With PET-OMAD-S (machine-learned potential), we obtain for PdAuCu6 (Fm-3m) a bulk modulus of 164 GPa.

With PET-OMat-S (machine-learned potential), we obtain for Cd2ZnSeTe2 (I-4m2) a bulk modulus of 39 GPa.

Calculations on orthorhombic Al₆WTa (#65) with PET-OMat-S (machine-learned potential) yield a bulk modulus of 131 GPa.

With PET-OMAD-S (machine-learned potential), we obtain for trigonal Bi₂Mg₂Ba (#164) a bulk modulus of 32 GPa.

Calculations on TiMo2Al (P4/mmm) with PET-OMAD-S (machine-learned potential) yield a bulk modulus of 155 GPa.

With PBEsol, we obtain for trigonal InScN₂ (#156) a bulk modulus of 139 GPa.

With r²SCAN, we obtain for triclinic CrTaO₆H₄ (#1) a bulk modulus of 61 GPa.

Calculations on cubic NbO (#221) (at 6 GPa) with PET-OMAD-S (machine-learned potential) yield a bulk modulus of 265 GPa.

Calculations on cubic SrF₂ (#225) (at 6 GPa) with PET-OMAD-S (machine-learned potential) yield a bulk modulus of 98 GPa. In experiments on SrF2 (fluorite, Fm-3m) at ambient pressure, the bulk modulus is 71.3 GPa (295 K, adiabatic, ultrasonic pulse).

With r²SCAN, we obtain for Ru2Os5B4 (R-3m) a bulk modulus of 368 GPa.

With r²SCAN, we obtain for hexagonal TiB₂ (#191) (on the lattice of MgB2) a bulk modulus of 163 GPa. Experimentally, unstrained TiB2 (hexagonal, P6/mmm) has a bulk modulus of 240 GPa (from single-crystal elastic constants).

Calculations on orthorhombic PtNiCo₂Ge₂Si₂ (#25) (1 + 1 superlattice) with PET-OMat-S (machine-learned potential) (remark: doubtful) yield a bulk modulus of 168 GPa.

Calculations on tetragonal Os₃ThNdSi₃ (#129) (no spin) with r²SCAN yield a bulk modulus of 127 GPa.

Calculations on β1-AlCu₃ with r²SCAN yield a bulk modulus of 152 GPa.

Calculations on tetragonal Ge₃Sn (#115) with PET-OMAD-S (machine-learned potential) yield a bulk modulus of 55 GPa.

Calculations on cubic MgO (#225) (+4.5% shear strain between [001] and [110]) with PBEsol yield a bulk modulus of 158 GPa. In experiments on unstrained MgO (periclase, Fm-3m), the bulk modulus is 160 GPa (single crystal, 298 K, adiabatic).

With r2SCAN+U, we obtain for rhombohedral MgCeF₆ (#148) a bulk modulus of 9 GPa.

With PBEsol, we obtain for B20 PtAl (P213) (at 2.5 GPa) a bulk modulus of 215 GPa.

Calculations on orthorhombic YSF (#62) with r²SCAN yield a bulk modulus of 88 GPa.

With r²SCAN, we obtain for tetragonal Th₃Ge₂ (#127) a bulk modulus of 87 GPa.

Calculations on orthorhombic VS (#62) with PBE yield a bulk modulus of 148 GPa.

With r²SCAN, we obtain for ReCoP (Pnma) a bulk modulus of 290 GPa.

Calculations on trigonal Mo₂CH (#164) with r²SCAN yield a bulk modulus of 270 GPa.

Calculations on tetragonal MoWGe₂Si₂ (#123) with PBEsol yield a bulk modulus of 205 GPa.

Calculations on cubic NbCsN₂ (#227) with r²SCAN yield a bulk modulus of 103 GPa.

Calculations on LiBaBi (P63/mmc) with PBEsol yield a bulk modulus of 30 GPa.

Calculations on hexagonal Ru₃LaB₂ (#191) with PET-OMAD-S (machine-learned potential) yield a bulk modulus of 212 GPa.

Calculations on zincblende ZnS (#216) (at 2.5 GPa) with PBEsol yield a bulk modulus of 91 GPa. When ZnS (F-43m) at ambient pressure is measured, the bulk modulus is 77.1 GPa.

With PET-OMAD-S (machine-learned potential), we obtain for CdHgW2O8 (P2) a bulk modulus of 119 GPa.

With r2SCAN+U, we obtain for tetragonal Mn₅H₂F₈ (#109) a bulk modulus of 84 GPa.

With r²SCAN, we obtain for tetragonal Ga₂Ir₂Cs (#139) a bulk modulus of 98 GPa.

With PET-OMAD-S (machine-learned potential), we obtain for hexagonal Ga₂Y (#191) a bulk modulus of 73 GPa.